First-principles data

[DFT (r2SCAN)] ZnCr2Se2S2 (space group F-43m): mean Bader basin volume (Zn) = 14.1 Å³, mean Bader basin volume (Cr) = 10.1 Å³, mean Bader basin volume (Se) = 26.1 Å³, mean Bader basin volume (S) = 24.1 Å³
[DFT (r2SCAN)] In8Sn2Bi (space group C2/m, monoclinic): states at Fermi level with spin-orbit coupling = 0.47 per eV per atom
[r²SCAN+U] NaPb2PuCl8 (space group P2/m): energy above hull = 37 meV/atom, density = 4.31 g/cm³
[r²SCAN+rVV10] RbNiThS3 (space group Cmcm): energy above hull = 30 meV/atom, cohesive energy = 5.18 eV/atom, density = 5.14 g/cm³, formation energy with spin-orbit coupling = -1.621 eV/atom
[DFT (r2SCAN)] La2RhB10 (space group Pbam, orthorhombic): permittivity at 633 nm (ε1) = 5.7, permittivity at 633 nm (ε2) = 14
[rVV10] UO2F2 (space group R-3m, rhombohedral), nanosheet, 4 layers thick: cleavage energy = 0.26 J/m²
[DFT (PBEsol)] HgCrF6 (space group R-3, rhombohedral): volume = 13.7 Å³ per atom; vs lab value: volume = 13.54 Å³/atom (diffraction)
[r²SCAN+U] Ba4Nd2Cu2O9 (space group P-4n2, tetragonal): electrons per atom (filled shells, Ba 5p) = 5.9, band centre from the valence band top (filled shells, Ba 5p) = -11.08 eV, electrons per atom (filled shells, Nd 5d) = 1.3, band centre from the valence band top (filled shells, Nd 5d) = -2.47 eV, electrons per atom (filled shells, Cu 3d) = 9.3, band centre from the valence band top (filled shells, Cu 3d) = -3.60 eV